alpha-CoSO4: theory against experiment

Heat capacity at 300 K: calculated: r²SCAN+U, quasi-harmonic to first order, at constant pressure, with the electrons' part, if any 98.4 J/(K mol CoSO4) | measured: 103 J/(mol K) (heat capacity, 298.15 K, low-temperature calorimetry by Weller); 103.22 J/(mol K) (heat capacity, α, 298.15 K, low-temperature calorimetry); 103.6 J/(mol K) (heat capacity, powder, 298.15 K, adiabatic calorimetry)
Néel temperature: calculated: r²SCAN+U 18 K; r²SCAN+U fit to orders, Monte Carlo 18 K | measured: 15.5 K (α, CrVO4 type)
Formation energy: calculated: r²SCAN+U -1.553 eV/atom; DFT (r2SCAN) -1.409 eV/atom | measured: -888 kJ/mol, or -1.534 eV/atom (formation enthalpy, powder, 298.15 K, calorimetry)
Curie-Weiss temperature: calculated: r²SCAN+U -31 K; r²SCAN+U fit to orders -31 K | measured: -47 K (α)
Density: calculated: r²SCAN+U 3.84 g/cm³; DFT (r2SCAN) 3.87 g/cm³; DFT (PBE) 3.686 g/cm³; DFT (PBEsol) 3.927 g/cm³ | measured: 3.87 g/cm³ (low-temperature orthorhombic, NiSO4 type, powder, 298 K)